DFT results

| Formula | Symmetry | Case | Functional | Remark | Result | experiment |
|---|---|---|---|---|---|---|
| orthorhombic scandium(III) selenide | Fddd | Sn_Se defect | the study of a defect (r²SCAN, against HSE06's band edges) | - | defect's formation energy in mid-gap, under the growth that favours it 1.82 eV; defect's formation energy in mid-gap on its cheapest site, under the growth that favours it 1.71 eV | - |
| trigonal HfS2 (0001) on zircon-type TbAsO4 (100) | - | - | r²SCAN+rVV10 with HSE06 band edges | 4f levels left out | valence offset (film less substrate) 2.04 eV; conduction offset (film less substrate) -2.11 eV | - |
| WCoNi2 | Cmcm | - | r2SCAN | - | sizes of spin moments (with spin-orbit coupling, Co) 1.04 μB | - |
| K2NpF6 | Immm | - | r²SCAN+U | - | calculated band gap 2.42 eV | - |
| Zr2MoIn | P4/mmm | - | r2SCAN | - | interband ε2 (0.5 eV) 33; interband ε2 (0.75 eV) 32; interband ε2 (1 eV) 26; interband ε2 (1.25 eV) 21; interband ε2 (1.5 eV) 22; interband ε2 (2 eV) 22 | - |
| orthorhombic NaZnSiO4H | P2_12_12_1 | p-type transport | r²SCAN+SOC | - | Seebeck coefficient at 300 K (doping 1e+18 per cm³) 701 μV/K; Seebeck coefficient at 300 K (doping 1e+19 per cm³) 504 μV/K; Seebeck coefficient at 300 K (doping 1e+20 per cm³) 312 μV/K; Seebeck coefficient at 300 K (doping 1e+21 per cm³) 144 μV/K | - |
| cubic ordered LiBa0.5Sr0.5H3 | Fm-3m | - | r2SCAN | - | highest NQR line (H) 0.0081 MHz | - |
| trigonal GaNi2Te3 | P-3m1 | - | r²SCAN+rVV10 | - | plasma frequency 3.27 eV; rms Fermi velocity 5.14 ×10⁵ m/s; resistivity times mean free path 25.4 ×10⁻¹⁶ Ω m²; lowest plasma frequency 2.56 eV; highest plasma frequency 3.58 eV; resistivity times mean free path along best axis 21.6 ×10⁻¹⁶ Ω m² | - |
| stibnite antimony trisulfide | Pnma | - | r²SCANh | - | lattice constant a 11.820 Å; lattice constant b 3.828 Å; lattice constant c 11.452 Å | a = 11.311, b = 3.839, c = 11.223 Å (diffraction, on the paper's own axes) |
| orthorhombic Zn2MgS3 | Imm2 | Eu_Zn defect | r²SCAN with HSE06 band edges | - | emission width at 300 K (electron capture at charge +1) 0.28 eV | - |
| tetragonal Ir4MgGe6 | I-42m | - | r2SCAN | - | formation energy -0.37 eV per atom | - |
| V2PtSi2 | P4/mbm | Cr substituting for V, 1 in 12 | r2SCAN | doubtful | density of states within about 0.4 eV of the Fermi level 0.587 states/eV per atom; spin polarisation near the Fermi level 0.56 %; net spin moment of the cell 1.911 μB; largest spin moment on one atom 2.929 μB | - |
| cubic TiK3NaS4 | P-43m | - | PET-MAD-S 1.6 (machine-learned potential) | - | volume 44.4 Å³ per atom | - |
| trigonal copper monotelluride | P-3m1 | - | HSE06 | - | calculated band gap 0.00 eV | - |
| ZrPtAuZn | F-43m | - | r2SCAN | - | states at Fermi level with spin-orbit coupling 0.51 per eV per atom | - |
| rhombohedral FeCo3S8 | R-3 | - | r2SCAN | - | elastic constant (C15) -12.5 GPa | - |
| tetragonal AlLa5S4 | I4/m | - | r²SCAN+rVV10 | - | plasma frequency 3.02 eV; rms Fermi velocity 4.91 ×10⁵ m/s; resistivity times mean free path 27.7 ×10⁻¹⁶ Ω m²; lowest plasma frequency 2.73 eV; highest plasma frequency 3.52 eV; resistivity times mean free path along best axis 21.0 ×10⁻¹⁶ Ω m² | - |
| monoclinic Al2La4O9 | P2_1/c | Mg_Al defect, 4e Wyckoff site, (x, y, z) = (0.15, 0.19, 0.62) | r²SCAN with HSE06 band edges | further charges may be stable | transition level above valence band (0/-1) 1.20 eV; transition level below conduction band (0/-1) 4.51 eV | - |
| Mg3NiO4 | Pm-3m | - | r2SCAN | - | Neel temperature 474 K; mean field temperature 653 K; Curie Weiss temperature -669 K; magnon bandwidth 192 meV; fastest magnon speed 71 km/s | - |
| orthorhombic AlZrHfSc | Pmmm | - | r2SCAN | - | plasma frequency 3.29 eV; rms Fermi velocity 3.16 ×10⁵ m/s; resistivity times mean free path 16.0 ×10⁻¹⁶ Ω m²; lowest plasma frequency 3.15 eV; highest plasma frequency 3.46 eV; resistivity times mean free path along best axis 15.5 ×10⁻¹⁶ Ω m² | - |
| orthorhombic Al5RhNiCo2Ru | Amm2 | - | r2SCAN | - | net magnetic moment 0.06 μB per atom | - |
| SrV10O15 | Cmce | - | HSE06 | - | sizes of the largest moments within atomic spheres (V) 1.77 μB | - |
| monoclinic ZrPd2BiS6 | P2/m | - | r²SCAN+rVV10 | - | density 5.49 g/cm³; energy above competing phases 92 meV/atom; cohesive energy 4.35 eV/atom; states at Fermi level 0.19 per eV per atom | - |
| monoclinic Na2TeSOF4 | Cm | - | SevenNet-l3i5+D3(BJ) (machine-learned potential) | - | formation energy -1.85 eV per atom | - |
| orthorhombic MgBa3Ge2 | Ibam | 600 K | r2SCAN | - | lattice thermal conductivity 0.62 W/(m K); isotopically pure lattice thermal conductivity 0.62 W/(m K); lattice thermal conductivity in 100 nm grains 0.51 W/(m K); lattice thermal diffusivity 0.53 mm²/s; isochoric heat capacity 1.17 MJ/(m³ K); heat capacity weighted anharmonic linewidth percent of frequency 6.5 | - |
| monoclinic GdRb3F6 | C2/m | - | r²SCAN shifted to the HSE06 gap | - | onset of direct absorption at 1 per μm 8.28 eV; calculated onset above band gap 0.44 eV; onset of direct absorption at 10 per μm 9.15 eV; direct absorption at 589 nm 0.00 per μm; efficiency of an ideal solar cell 0.5 μm thick by direct absorption 0.0 % | - |
| HgZnSe2 | Cm | holes | HSE06+SOC | - | Seebeck coefficient at 600 K (doping 1e+18 per cm³) 556 μV/K; Seebeck coefficient at 600 K (doping 1e+19 per cm³) 362 μV/K; Seebeck coefficient at 600 K (doping 1e+20 per cm³) 196 μV/K; Seebeck coefficient at 600 K (doping 1e+21 per cm³) 81 μV/K | - |
| tetragonal CdTi8 | I4/mmm | - | PBEsol+DMFT | - | largest lasting moment of a d shell in the paramagnet 0.246 μB; largest instantaneous moment of a d shell 1.716 μB; mass enhancement of the quasiparticles 1.229 | - |
| Y2In3Sn | Pmm2 | - | r2SCAN | metallic, and in good metals electrons carry most of the heat | bulk over shear modulus 3.35; longitudinal sound speed 3.53 km/s; transverse sound speed 1.63 km/s; mean sound speed 1.84 km/s; Debye temperature 186 K; minimum lattice thermal conductivity 0.44 W/(m K) | - |
| Sr12GeAs3N4 | Pm | - | r2SCAN | - | formation energy -0.98 eV per atom | - |
| trigonal Sn4VTe10 | P-3m1 | [11-20] axis strained by -3%, remaining dimensions unchanged | rVV10 | - | net magnetic moment 0.12 μB per atom | - |
| Pm-3n Nb3Au(100) on C2221 Y3TaO7(010) | - | - | r²SCAN+rVV10 | - | shortest distance across 2.17 Å; interface dipole 1.07 eV | - |